Reported measurements

Q: What cell volume V has been measured for BiSe (Fm-3m, Z = 4, diffraction)?
A: 215 Å³.

Q: What cell volume V has been measured for Li3HSe (cubic antiperovskite, Pm-3m, 5 atoms per cell, 300 K, powder XRD)?
A: 63 Å³.

Task: give the experimental result for MoAl12 (body-centred cubic, Im-3, Z = 2).
Answer: cell volume V 434 Å³

Q: What cell volume V has been measured for Al2FeO4 (cubic, Fd-3m, Z = 8, XRD database card)?
A: 542 Å³.

Q: What cell volume V has been measured for ErFeO3 (Pnma, Z = 4, 295 K, powder XRD)?
A: 224 Å³.

Q: What cell volume V has been measured for NiU2O6 (hexagonal, P321, Z = 3)?
A: 353 Å³.

Task: give the experimental result for MoH12C5S2Cl3O (Pnma, Z = 4, 100 K, diffraction).
Answer: cell volume V 1190 Å³

Q: What cell volume V has been measured for EuF2 (CaF2 type, Fm-3m, 12 atoms per cell, powder, 303 K, X-ray diffraction)?
A: 199 Å³.

Q: What cell volume V has been measured for CrSe (P63/mmc, 4 atoms per cell, diffraction)?
A: 71 Å³.

Task: give the experimental result for LiUF6 (rhombohedral, LiSbF6 type, R-3, hexagonal axes, 24 atoms per cell, X-ray powder diffraction).
Answer: cell volume V 343 Å³

Q: What cell volume V has been measured for BaNd2CoS5 (I4/mcm, 36 atoms per cell, diffraction)?
A: 818 Å³.

Q: What cell volume V has been measured for KCl (fcc, Fm-3m, 8 atoms per cell, 298 K)?
A: 249 Å³.

Q: What cell volume V has been measured for SnS2 (CdI2 type, P-3m1, 3 atoms per cell)?
A: 68 Å³.

Task: give the experimental result for Mg2Sn (fluorite type (C1), Fm-3m, 12 atoms per cell).
Answer: cell volume V 311 Å³

Q: What cell volume V has been measured for NiFe2O4 (spinel, Fd-3m, Z = 8, X-ray diffraction)?
A: 577 Å³.

Task: give the experimental result for CuBr (cubic, F-43m, 8 atoms per cell).
Answer: cell volume V 183 Å³

Q: What cell volume V has been measured for Cu2GeO4 (hausmannite type, I41/amd, 28 atoms per cell, X-ray diffraction)?
A: 294 Å³.

Task: give the experimental result for InSb (cubic, F-43m, Z = 4).
Answer: cell volume V 272 Å³

Q: What cell volume V has been measured for LaPd3 (Pm-3m, Z = 1, diffraction)?
A: 75 Å³.

Q: What cell volume V has been measured for UAl2 (MgCu2 type (C15), Fd-3m, 24 atoms per cell)?
A: 467 Å³.

Task: give the experimental result for Al2Ca (C15 Laves, Fd-3m, Z = 8).
Answer: cell volume V 516 Å³

Q: What cell volume V has been measured for InTe (TlSe type, tetragonal, I4/mcm, 16 atoms per cell)?
A: 508 Å³.

Q: What cell volume V has been measured for ZnS (wurtzite, P63mc, Z = 2)?
A: 79 Å³.

Q: What cell volume V has been measured for NbCr2 (MgZn2 type (C14), P63/mmc, Z = 4)?
A: 170 Å³.

Q: What cell volume V has been measured for MnB2 (AlB2 type, P6/mmm, 3 atoms per cell)?
A: 24 Å³.

Q: What cell volume V has been measured for AgH6C6NO4 (P21/c, Z = 4, 296 K, diffraction)?
A: 719 Å³.

Task: give the experimental result for CaAgP (hexagonal ordered-Fe2P type, P-62m, Z = 3, 300 K, powder XRD).
Answer: cell volume V 179 Å³

Task: give the experimental result for K3Co2F7 (Sr3Ti2O7 type, I4/mmm, Z = 2).
Answer: cell volume V 351 Å³

Q: What cell volume V has been measured for Sn2Pt (Fm-3m, Z = 4, diffraction)?
A: 267 Å³.

Q: What cell volume V has been measured for Ba2Fe6O11 (Pnnm, Z = 4, diffraction)?
A: 1060 Å³.

Q: What cell volume V has been measured for Ba2Ni9B6 (R-3c, hexagonal axes, 102 atoms per cell, diffraction)?
A: 1270 Å³.

Q: What cell volume V has been measured for Tl (A2, Im-3m, 2 atoms per cell, phase stable above 230 C)?
A: 58 Å³.